Calculated properties

Q: What does r²SCAN, harmonic give for La2B4O9 in P-1, #2?
A: The r2SCAN frequency of the lowest optical mode at Γ (negative values denote imaginary frequencies) is 103 cm^-1, the r2SCAN wavenumber of the highest optical mode at Γ excluding the non-analytical term is 1347 cm^-1, the lowest phonon frequency at cell-doubling wave vectors from r2SCAN (negative values denote imaginary modes) is 73 cm^-1, the r²SCAN minimum phonon frequency (negative if imaginary, otherwise set to 0) is 0 cm^-1, the r²SCAN maximum phonon frequency ω_max is 1402 cm^-1 and the average phonon frequency ⟨ω⟩ calculated with r2SCAN is 565 cm^-1.

Task: estimate the r2SCAN meta-GGA result for Zr2CO in R-3m, #166.
Answer: O-site Vzz -0.93 ×10²¹ V/m², EFG asymmetry parameter η at the O site 0.00, magnitude of the O quadrupole coupling constant 0.575 MHz and frequency of the uppermost O NQR line 0.173 MHz

Task: estimate the rev-vdW-DF2 result for Mo2ReSSe5 in Cm.
Answer: formation energy -0.55 eV per atom

Task: estimate the r2SCAN meta-GGA result for CsCuF6 in R-3m.
Answer: ab-plane effective electron mass 5.8 m_0 and conduction-band effective mass along c 8.8 m_0

Task: estimate the PET-MAD-S 1.6 (machine-learned potential) result for Ta5V5Ru2 in Pmma (2 + 2 superlattice).
Answer: polycrystalline shear modulus in the Voigt-Reuss-Hill approximation 79.29 GPa, VRH-averaged elastic modulus E 207.3 GPa, ν (Hill average) 0.307, speed of sound (longitudinal, polycrystalline) 4.814 km/s, speed of sound (shear waves, polycrystal) 2.538 km/s and ΘD (elastic) 340.2 K

Task: estimate the r2SCAN meta-GGA result for Ag4MnCoAl2S8 in C2, #5.
Answer: density 4.225 g/cm^3, average nearest-neighbour interatomic distance 2.325 Å, a 7.966 Å, unit-cell parameter b 10.59 Å, lattice parameter c 7.973 Å and conventional unit cell angle β 90.08 degrees

Q: What does HSE06 hybrid DFT give for Ba5Y2Al2ZrO13 in P63/mmc, #194?
A: The calculated band gap is 3.94 eV.

Task: estimate the BEEF-vdW result for a (1 0 0)-oriented surface of Ti2VGe2 in P4/mbm, #127 (6.5 Å film).
Answer: D(E) averaged from about 0.2 eV below to about 0.2 eV above EF 0.848 states/eV per atom, spin polarization around the Fermi energy -4.82 % and highest spin magnetic moment among all atomic sites 1.679 Bohr magnetons

Q: What does r²SCAN+U give for YCrO3 in C2/c, #15?
A: The electron band mass is 1.20 m_0.

Q: What does rVV10 give for C12H12F12 in P-1?
A: The formation energy is -0.87 eV per atom.

Task: estimate the r2SCAN meta-GGA result for Ga8O5(BO4)(BO3)3 in Cm, #8.
Answer: εs 7.8

Q: What does r²SCAN with HSE06 band edges give for N on O's site in α-PbO2-type GeO2 in Pbcn?
A: The (0/1-) CTL above the VBM is 2.88 eV and the (0/1-) CTL below the CBM is 1.10 eV.

Task: estimate the r2SCAN meta-GGA result for La3MgNi8 in R3m, #160.
Answer: volume 15.5 A^3/atom

Task: estimate the r2SCAN meta-GGA result for Pt5Cu in P-6m2.
Answer: calculated band gap 0.00 eV

Q: What does r2SCAN meta-GGA give for HfCuAl in Imm2?
A: The Cu-site Vzz is 2.87 ×10²¹ V/m², the EFG asymmetry parameter η at the Cu site is 0.02, the magnitude of the Cu quadrupole coupling constant is 15.3 MHz, the frequency of the uppermost Cu NQR line is 7.64 MHz, the Al-site Vzz is 2.39 ×10²¹ V/m² and the EFG asymmetry parameter η at the Al site is 0.04.

Task: estimate the r²SCAN, averaged at 300 K, over all directions result for BaCdS2 in Pnma, #62.
Answer: avg. mh* 1.10 m_0

Task: estimate the r²SCAN+rVV10 result for SiP in R-3m (remark: without LO-TO splitting).
Answer: highest-frequency Γ mode without LO–TO splitting 559 cm^-1
When SiP (Cmc21) is measured, the highest zone-centre phonon is 554 cm⁻¹ (polarised Raman).

Task: estimate the r²SCAN+rVV10 result for orthorhombic Rb2PtS2 (001) with a cubic LiCl (100) overlayer.
Answer: work per unit area to separate the interface into two free surfaces 0.254 J m⁻², smallest cross-interface atomic separation 2.91 Å and interface dipole 2.36 eV

Q: What does G₀W₀@r²SCAN give for Cs4Mg3F10 in Cmce, #64?
A: The offset of the lowest direct bandgap above the fundamental bandgap in one-shot GW before excitonic corrections is 0.03 eV.

Task: estimate the DFT (PBEsol) result for V3WS6 in R3, #146 (on the lattice of Nb3WS6).
Answer: D(E) averaged from about 0.2 eV below to about 0.2 eV above EF 0.658 states/eV per atom, spin polarization around the Fermi energy -1.47 % and highest spin magnetic moment among all atomic sites 1.118 Bohr magnetons

Q: What does r2SCAN meta-GGA give for Cu2AgZn2 in P4/mbm, #127?
A: The reflectance at 450 nm is 62 %, the reflectance at 550 nm is 65 %, the reflectance at 633 nm is 73 % and the reflectance at 650 nm is 73 %.

Task: estimate the r2SCAN meta-GGA result for LaMgIr4 in F-43m.
Answer: DOS at EF 1.12 per eV per atom

Task: estimate the r²SCAN+rVV10 result for the monolayer BiOI/NbC (100) interface.
Answer: unrelaxed work of separation W_sep 0.459 J m⁻², interfacial separation d_int 3.331 Å, contact work function 3.672 eV and change in E_vac after adding the 2D layer 0.519 eV

Q: What does r2SCAN meta-GGA give for Ti2NiRhSb2 in R3m?
A: The ⟨V_Bader⟩(Ti) is 11.2 Å³, the ⟨V_Bader⟩(Ni) is 15.6 Å³, the ⟨V_Bader⟩(Rh) is 21.0 Å³ and the ⟨V_Bader⟩(Sb) is 25.0 Å³.